Computed values

crystal & symmetry & system & functional & remark & highest-frequency Γ mode without LO–TO splitting [cm-1] & experimental value \\
\hline
La5AuSe8 & I-4 & - & r2SCAN+rVV10 & has imaginary modes; without LO-TO splitting & 179 & - \\
silver cadmium vanadium telluride Ag2CdVTe4 & No. 121 & - & PET-OMat-S (machine-learned potential) & without LO-TO splitting & 267 & - \\
Al3NP2 & No. 44 & - & PBEsol & without LO-TO splitting & 655 & - \\
NiIn2 intermetallic & No. 140 & - & PBEsol & without LO-TO splitting & 207 & - \\
ZnGeN2 & No. 160 & - & PET-MAD-S 1.6 (machine-learned potential) & without LO-TO splitting & 800 & ZnGeN2 (Pna21): highest zone-centre phonon = 785.9 cm⁻¹ (single crystal, polarized micro-Raman) \\
Pd3Cu & Pm-3m & - & r²SCAN & without LO-TO splitting & 229 & - \\
ω-Ti & - & +2.4% [1-100] uniaxial strain, lateral dimensions fixed & spline MEAM (force field) & without LO-TO splitting & 210 & - \\
indium gallium aluminum antimonide In2Ga2AlSb5 & No. 160 & - & PBEsol & without LO-TO splitting & 311 & - \\
LaRu12 intermetallic & No. 139 & - & PET-OMat-S (machine-learned potential) & without LO-TO splitting & 258 & - \\
BaMn2P2 & I4/mmm & - & PBEsol+U & without LO-TO splitting & 291 & - \\
Hf2PdAg & P4/mmm & - & r²SCAN & without LO-TO splitting & 138 & - \\
clausthalite (PbSe) & - & +1.2% (110) biaxial strain & LDA & without LO-TO splitting & 57 & unstrained PbSe (NaCl type, Fm-3m): zone-centre TO phonon = 44 cm⁻¹ (77 K) \\